Simulation summary

With r2SCAN+rVV10, averaged at 300 K, we obtain for AlGeTe (R-3m, #166) an average hole effective mass of 0.35 m_e. With HSE06 hybrid DFT, we obtain for NaSbS2 (Pc) a calculated Eg^dir of 1.56 eV and a mass density of 3.43 g/cm3. Measurements on NaSbS2 (alloy, Fm-3m) find a smallest direct gap of 2.0 eV (film, optical absorption). Measurements on NaSbS2 (β, NaCl type, high-temperature modification, Fm-3m) find a density of 3.6 g/cm³ (X-ray density). Calculations on Br6Hg3Te2Zr (R-3m, #166) with r2SCAN+rVV10 with independent particles and HSE06's gap, where absorption reaches 1 per μm yield a photon energy at α = 1 × 10⁴ cm⁻¹ of 3.39 eV. With GGA-PBE, we obtain for CHfOTi (P4/mmm, #123) (cell parameters taken from TiHfCN) an electronic DOS in a window of about ±0.2 eV centered on the Fermi energy of 0.404 states/eV per atom and a mean Fermi speed of 6.070 10⁵ m/s. With MACE-MPA-0 (machine-learned potential), we obtain for Ti2TaNbMo4 (P2/m) (1 + 1 superlattice) a volume of 16 Å³ per atom. Calculations on Sn2SbS2I3 (Cmc21) with r2SCAN+rVV10 yield a volume of 32 Å³ per atom. With r2SCAN meta-GGA, we obtain for KSbF6 (Fm-3m) a mass density of 2.46 g/cm3, a formation energy with respect to competing phases of 19 meV per atom and a crystal binding energy relative to isolated atoms of 3.84 eV per atom. As measured, KSbF6 (cubic, Ia-3) has a density of 3.457 g/cm³. With r2SCAN+rVV10, we obtain for BaCuLaS3 (Cmcm, #63) a mass density of 4.87 g/cm3, a formation energy with respect to competing phases of 19 meV per atom and a crystal binding energy relative to isolated atoms of 5.30 eV per atom. With r2SCAN+rVV10 fit to orders, we obtain for F3LiNi (P1, #1) (transition: Curie) a θCW (fit to energies of magnetic configurations) of -50 K, a width of the magnon spectrum from mapping the energies of magnetic orders onto a spin model of 32 meV and a spin stiffness D (fit to magnetic orderings) of 63 meV Å². With PBEsol against the same mixture, we obtain for YPd2Bi (Fm-3m) (compare: mixture) a ΔE vs. competing-phase mixture (PBEsol) of 78 meV per atom. Calculations on the (100) surface of Ti2Mo2CN (Imm2) (6.3 Å film) with GGA-PBE yield an electronic DOS in a window of about ±0.2 eV centered on the Fermi energy of 1.045 states/eV per atom. With GGA-PBEsol, we obtain for Ru2GeHf (P4/mmm) a volume of 15 Å³ per atom. Calculations on half-Heusler PtSbSc with GGA-PBEsol yield an incompressibility of 126 GPa. Calculations on Na5NTe (P4/mmm) with r2SCAN meta-GGA yield a net spin moment of 0.0 Bohr magnetons per atom. With r2SCAN, of the electrons alone, at long wavelengths, we obtain for sodium tricyanomethanide (P-1, #2) an index of refraction of 1.548 and a birefringence Δn of 0.260. With PBE+D3, we obtain for MgZnO2 (R3m) (+1.5% biaxial strain in the (0001) plane) a volume of 12 Å³ per atom.